DFT results

| compound | symmetry | case | functional | V/N [Å³/atom] | experimental value |
|---|---|---|---|---|---|
| Na4AgHgF8 | Cmmm | - | r²SCAN | 14.2 | - |
| L10 TiAl | - | uniaxial strain ε = -1% along [110] | PET-OMat-S (machine-learned potential) | 16.2 | - |
| hexagonal Li3P | - | - | PET-OMat-S (machine-learned potential) | 14.6 | volume 14.63 Å³/atom (167 K, diffraction) |
| In2NbMoS4 | Pmm2 | - | vdW-DF3-opt2 | 20.5 | - |
| 6H-SiC | P63mc | input structure in space group P63mc | r²SCAN | 10.3 | volume 10.36 Å³/atom (6-layer polytype, diffraction) |
| TaNbP2 | P4/mmm | - | vdW-DF-cx | 16.1 | - |
| Sc4GaTe2 | I4/mcm | - | GGA-PBE | 23.7 | - |
| Pt3Si | C2/m | - | r²SCAN | 14.9 | - |